Computed values

Al1 In1 Mg1 O4 (C2/m, #12) was studied in PBEsol, harmonic, where its ratio of upper to lower edge frequency of the lowest phonon band gap (PBEsol, 1 if no gap) equals 1, its E_ZPE from PBEsol phonons equals 73.8 meV atom⁻¹ and its S_vib (298 K, PBEsol) equals 110.6 J/(mol K).

Within r2SCAN, harmonic, W2Te3O15 (R-3c) (element: Te) is found to have a r2SCAN vibrational entropy at 298 K of 340 J/(mol K), a r2SCAN Te-projected mean phonon frequency ⟨ω⟩ of 258 cm-1, a mean force constant of Te (r2SCAN) of 675 N/m, an RMS displacement of Te along one axis at 0 K (r2SCAN) of 0.027 Å and an RMS displacement of Te along one axis at 298 K (r2SCAN) of 0.051 Å.

Fe1 H6 Ni1 Ta2 (Amm2, #38) (element: H) was studied in a learned potential, harmonic, at constant volume, on a structure that the potential relaxed and DFT didn't, where its harmonic heat capacity at 298 K by a learned potential equals 122 J/(mol K).

B2 CoAl (at 12 GPa) was studied in PET-OMAD-S (machine-learned potential), where its mean linear thermal expansivity at 300 K equals 7.745 ×10⁻⁶ K⁻¹, its overall Grueneisen parameter (T = 300 K) equals 1.673, its heat capacity C_p at 300 K equals 41.98 J/(mol K) and its third-law entropy at 298.15 K equals 37.82 J/(mol K). In experiments on CoAl (cubic, Pm-3m) at ambient pressure, the standard entropy is 54.4 J/(mol K) (298 K).

Within DFT-PBEsol, carobbiite (KF) is found to have a mean linear thermal expansivity at 300 K of 32.70 ×10⁻⁶ K⁻¹, an overall Grueneisen parameter (T = 300 K) of 1.591, a heat capacity C_p at 300 K of 49.42 J/(mol K) and a third-law entropy at 298.15 K of 66.48 J/(mol K). Measurements on KF (Fm-3m) find a linear thermal expansion coefficient of 31.4 10⁻⁶/K (300 K), a Grüneisen parameter of 1.5, a heat capacity of 49.04 J/(mol K) (298 K) and a standard entropy of 66.55 J/(mol K) (298 K).

double perovskite Cs2NaLuCl6 was studied in PBEsol, harmonic, where its ratio of upper to lower edge frequency of the lowest phonon band gap (PBEsol, 1 if no gap) equals 1.19, its E_ZPE from PBEsol phonons equals 21.3 meV atom⁻¹, its S_vib (298 K, PBEsol) equals 467 J/(mol K), its PBEsol harmonic phonon heat capacity C_V at 298 K equals 240 J/(mol K) and its octahedral rotation mode frequency in PBEsol (negative values denote imaginary frequencies) equals 13 cm-1.

Ca1 Cu1 Sb1 (P63/mmc, #194) (element: Sb) was studied in PBEsol, harmonic, where its ratio of upper to lower edge frequency of the lowest phonon band gap (PBEsol, 1 if no gap) equals 1, its E_ZPE from PBEsol phonons equals 24.8 meV atom⁻¹, its S_vib (298 K, PBEsol) equals 117.3 J/(mol K), its PBEsol harmonic phonon heat capacity C_V at 298 K equals 72.0 J/(mol K), its average Sb vibrational frequency (PBEsol) equals 116 cm-1 and its PBEsol rms displacement of Sb along one axis at 298 K equals 0.097 Å.

Within PBEsol, harmonic, N1 Sb1 Th1 (P4/nmm, #129) is found to have a ratio of upper to lower edge frequency of the lowest phonon band gap (PBEsol, 1 if no gap) of 1.68, an E_ZPE from PBEsol phonons of 40.2 meV atom⁻¹ and a S_vib (298 K, PBEsol) of 97.2 J/(mol K).

3R-CaSi2 (R-3m, #166) was studied in PET-OMAD-S (machine-learned potential), where its lowest zone-centre optic mode frequency (negative when imaginary) equals 168.9 cm-1, its mean linear thermal expansivity at 300 K equals 9.152 ×10⁻⁶ K⁻¹, its basal-plane linear expansion coefficient α_⊥ at 300 K equals 5.944 ×10⁻⁶ K⁻¹, its CTE ∥ c at 300 K equals 15.57 ×10⁻⁶ K⁻¹, its overall Grueneisen parameter (T = 300 K) equals 1.018 and its heat capacity C_p at 300 K equals 66.75 J/(mol K).

Bi1 Nb1 S2 (P63/mmc, #194) (at: M) was studied in PBEsol, harmonic, at constant volume, where its PBEsol harmonic phonon heat capacity C_V at 298 K equals 88.8 J/(mol K).

ScRh3 (Pm-3m) was studied in PET-OMAD-S (machine-learned potential), where its mean linear thermal expansivity at 300 K equals 9.844 ×10⁻⁶ K⁻¹, its overall Grueneisen parameter (T = 300 K) equals 2.070, its heat capacity C_p at 300 K equals 96.00 J/(mol K) and its third-law entropy at 298.15 K equals 131.24 J/(mol K).

baddeleyite TiO2 was studied in r2SCAN, harmonic, where its r2SCAN ratio of the top to the bottom of the first phonon gap (1 if gapless) equals 1, its r2SCAN zero-point vibrational energy equals 77.5 meV atom⁻¹ and its r2SCAN vibrational entropy at 298 K equals 43.2 J/(mol K). As measured, TiO2 (rutile, P42/mnm) has a standard entropy of 50.33 J/(mol K) (298 K).

bcc Rb was studied in DFT-PBEsol (remark: doubtful), where its mean linear thermal expansivity at 300 K equals 68.09 ×10⁻⁶ K⁻¹, its overall Grueneisen parameter (T = 300 K) equals 1.229, its heat capacity C_p at 300 K equals 27.45 J/(mol K) and its third-law entropy at 298.15 K equals 74.38 J/(mol K). Experimentally, it has a linear thermal expansion coefficient of 90 10⁻⁶/K (293 K), a Grüneisen parameter of 1.48 (298 K, from expansion, compressibility and heat capacity), a heat capacity of 30.4 J/(mol K) (bcc, 298.15 K) and a standard entropy of 76.8 J/(mol K) (298.15 K, evaluated compilation).

Cu2 Ga1 Ti1 (Fm-3m, #225) was studied in DFT-PBEsol, where its lowest zone-centre optic mode frequency (negative when imaginary) equals 151.2 cm-1, its mean linear thermal expansivity at 300 K equals 12.95 ×10⁻⁶ K⁻¹, its overall Grueneisen parameter (T = 300 K) equals 1.954, its heat capacity C_p at 300 K equals 97.20 J/(mol K) and its third-law entropy at 298.15 K equals 134.92 J/(mol K).

rock-salt InTe was studied in DFT-PBEsol, where its mean linear thermal expansivity at 300 K equals 19.80 ×10⁻⁶ K⁻¹, its overall Grueneisen parameter (T = 300 K) equals 2.048, its heat capacity C_p at 300 K equals 51.60 J/(mol K) and its third-law entropy at 298.15 K equals 99.80 J/(mol K). Measurements on InTe (I4/mcm) find a heat capacity of 50.68 J/(mol K) (298.15 K, adiabatic calorimetry) and a standard entropy of 105.7 J/(mol K) (298 K).

Cl2 Pb1 (Fm-3m, #225) was studied in r2SCAN, harmonic, at constant volume, where its constant-volume heat capacity at 298 K (r2SCAN, harmonic approximation) equals 72.9 J/(mol K). Experimentally, Cl2 Pb1 (Pnma) has a heat capacity of 76.9 J/(mol K) (298.15 K).